Simulation summary

[DFT (r2SCAN)] Al3CoZr2 (space group P63/mmc): bulk modulus K = 128 GPa
[DFT (r2SCAN)] GeNb5 (space group Cmmm): bulk modulus K = 177 GPa
[DFT (r2SCAN)] LaZn3 (space group Cmcm): bulk modulus K = 63 GPa
[DFT (r2SCAN)] Fe5Si3 (space group I4/mcm): bulk modulus K = 188 GPa; vs experiment: Fe5Si3 (P63/mcm): bulk modulus = 172 GPa (Synchrotron XRD to 96 GPa)
[DFT (r2SCAN)] C4H7I2NSe2 (space group Cc): bulk modulus K = 8 GPa
[r2SCAN+rVV10] AlGaSe3 (space group R3m): bulk modulus K = 41 GPa
[r2SCAN+rVV10] Au3Sn2 (space group R-3m): bulk modulus K = 88 GPa
[PBEsol+U] HfO6Pb2Ti (space group Cm): bulk modulus K = 116 GPa